DFT results

Q: What does DFT-r2SCAN give for VRh5Ir6 [Immm]?
A: The calculated E_gap is 0.00 eV.

Q: What does Slack's formula on r²SCAN's elastic constants give for rock-salt CaO [Fm-3m]?
A: The lattice thermal conductivity at 300 K from the Slack model is 78.4 W/m·K.
In experiments on it, the thermal conductivity is 14 W/(m K) (ceramic, pore-free).

Q: What does CHGNet 0.3.0+D3(BJ) (machine-learned potential) give for black orthorhombic cesium lead iodide (-2.4% uniaxial strain along [100])?
A: The volume is 44.0 Å^3/atom.
Experimentally, unstrained CsPbI3 (Pnma) has a volume of 47.46 Å³/atom (295 K, diffraction).

Q: What does r²SCAN and r²SCAN+rVV10 give for BaLa2S4 [I-42d]?
A: The refractive index for light polarized perpendicular to the c axis is 2.573 and the n (E ∥ c) is 2.546.

Q: What does DFT-PBEsol give for Ta2WN3 [P-62c] (on the lattice of Ta2NbN3)?
A: The lowest ω_opt(Γ) (< 0 if imaginary) is 103.2 cm⁻¹.

Task: estimate the r²SCAN+rVV10 result for cubic AgBr(100)/orthorhombic SrHfO3(101), lattice match 2.
Answer: ideal work of separation (W_sep) 1.00 J m-2, shortest nearest-neighbour distance across the interface 2.37 Å and interface dipole (ID) 1.34 eV

Task: estimate the SevenNet-0 (machine-learned potential) result for LaLiIn5 [P4/mmm] (remark: without LO-TO splitting).
Answer: top zone-centre optical mode 339 cm⁻¹

Q: What does DFT-r2SCAN give for SrAlIO6 [P-31c]?
A: The mean phonon frequency ⟨ω⟩ for Sr atoms is 131 cm⁻¹, the mean phonon frequency ⟨ω⟩ for Al atoms is 420 cm⁻¹, the mean phonon frequency ⟨ω⟩ for I atoms is 285 cm⁻¹ and the mean phonon frequency ⟨ω⟩ for O atoms is 483 cm⁻¹.

Task: estimate the DFT-r2SCAN result for Ag5GaAl [Cmcm].
Answer: volume 17.3 Å^3/atom

Task: estimate the r²SCAN+rVV10 result for Tb2SiI2 [P-3m1].
Answer: minimum terbium–silicon bond distance d_min 2.89 Å and minimum terbium–iodine bond distance d_min 3.15 Å

Task: estimate the DFT-r2SCAN result for a single phosphorus impurity atom in ThCr2Si2-type SrCo2Si2 [I4/mmm] (remark: it replaces Si; with a chemical potential of -1.01 eV for the replaced atom).
Answer: solution energy relative to the elemental solute -1.95 eV

Task: estimate the SCAN result for KLaRu2O6 [P4/mmm].
Answer: calculated E_gap 0.00 eV

Task: estimate the r²SCAN+U result for the (112) surface of NiSO4 [Cmcm] (ending in O over O and O).
Answer: surface energy γ 0.65 J m-2

Task: estimate the DFT-r2SCAN result for TaNb2O7F [Pmmn].
Answer: formation enthalpy -2.98 eV atom⁻¹

Q: What does DFT-r2SCAN give for Ba2In4Sn3Ge [P-4m2]?
A: The occupation n_4p per Ge atom is 3.0 and the centre of gravity of the occupied Ge 4p states with respect to the Fermi energy is -2.46 eV.

Task: estimate the an estimate of Ce³⁺'s light (PBEsol ΔSCF and a learned potential's force constants, scaled to measurement) result for SrAlSiN3 [Cc].
Answer: estimated Eem (Ce³⁺, 5d→4f) 2.52 eV